Simulation summary

BeTe (F-43m)
functional: PBEsol
Poisson's ratio (Hill average): 0.222
longitudinal speed of sound in a polycrystal: 4.748 km/s
transverse speed of sound in a polycrystal: 2.837 km/s
elastic Debye temperature: 333.6 K

BN (F-43m), -1% biaxial strain in the (111) plane
functional: PBEsol
Poisson's ratio (Hill average): 0.133
longitudinal speed of sound in a polycrystal: 16.27 km/s
transverse speed of sound in a polycrystal: 10.59 km/s
elastic Debye temperature: 1928 K
observed: BN (F-43m): Poisson's ratio = 0.12 (single crystal, dense-aggregate value from single-crystal elastic constants); unstrained BN (cubic, F-43m): longitudinal speed of sound = 16365 m/s (polycrystal, sintered single-phase compact); unstrained BN (zinc blende, F-43m): transverse speed of sound = 11200 m/s (orientational average, inelastic X-ray scattering); unstrained BN (zincblende, F-43m): Debye temperature = 1700 K (derived from infrared spectrum, infrared spectroscopy)

B1 LiF
functional: PBE
Poisson's ratio (Hill average): 0.217
longitudinal speed of sound in a polycrystal: 7.218 km/s
transverse speed of sound in a polycrystal: 4.341 km/s
elastic Debye temperature: 705.3 K
observed: Poisson's ratio = 0.225, longitudinal speed of sound = 7.2 km/s (298 K), transverse speed of sound = 4.29 km/s (298 K), Debye temperature = 730 K (approximate, at or below 40 K)

rock salt MgSe (Fm-3m, #225), +3% uniaxial deformation along [110]
functional: PBEsol
Poisson's ratio (Hill average): 0.217
longitudinal speed of sound in a polycrystal: 5.296 km/s
transverse speed of sound in a polycrystal: 3.182 km/s
elastic Debye temperature: 382.5 K